DFT results

With GGA-PBEsol, we obtain for FeAl (Pm3̄m, #221) (-2% biaxial strain parallel to (110)) a density of 6.152 g/cm³, a mean distance to the nearest neighbour of 2.415 Å, a shortest distance from Al to its first shell of neighbours of 2.415 Å and a longest distance from Al to its first shell of neighbours of 2.466 Å. As measured, unstrained FeAl (Pm-3m) has a density of 5.6 g/cm³.
With GGA-PBE, we obtain for YFeO3 (R-3) a hole mass (harmonic mean over directions) of 0.708 m_e and a largest spin moment on one atom of 3.595 μB.
With r²SCAN, we obtain for K₂CaCdP₂ (Ibam, #72) a formation energy of -0.74 eV per atom.
With r2SCAN+rVV10, we obtain for KMgP (P4/nmm, #129) a calculated least direct gap of 2.37 eV.
With GGA-PBEsol, we obtain for rhombohedral In₂O₃ (remark: doubtful) a static dielectric constant of 12.9.
Calculations on Li₄MgWN₄ (Pmmn, #59) with r²SCAN yield a volume of 11.1 Å³ per atom.
Calculations on AgGaO2 (Pna21) with r2SCAN+rVV10 yield a calculated least direct gap of 0.81 eV. Experimentally, it has a band gap of 2.19 eV (powder).
With DFT-LDA, we obtain for AlBNAs (R3m, #160) (-3% biaxial strain parallel to (0001)) a calculated band gap of 0.00 eV.